Measured properties

formula, source, volume of the conventional unit cell [Å³]
"TiCo2 (C36, P63/mmc, Z = 8, Co-rich)", measured, 298.6
"Co (hexagonal, P63/mmc, 2 atoms per cell)", measured, 22.11
"Tl3B3Se10 (P-1, 32 atoms per cell, diffraction)", measured, 797.6
"K2TeSe2 (orthorhombic K2S3 type, Cmc21, Z = 4, single crystal, 100 K, single-crystal X-ray diffraction)", measured, 636.6
"Mo5SiB2 (I4/mcm, Z = 4)", measured, 402
"La2O3 (hexagonal, P-3m1, 5 atoms per cell)", measured, 82.29
"GeTe (β, cubic, Fm-3m, Z = 4, 733 K)", measured, 217.1
"Mn4N (Pm-3m, 5 atoms per cell, 295 K)", measured, 58.05
"MoH8S4N2 (Pnma, Z = 4, 173 K, diffraction)", measured, 812.3
"Na2ZnSn2S6 (Fdd2, 88 atoms per cell, 293 K, diffraction)", measured, 2225
"CuB(OH)4Cl (bandylite, P4/n, Z = 2)", measured, 209.2
"SBr (Aea2, Z = 8, diffraction)", measured, 480.3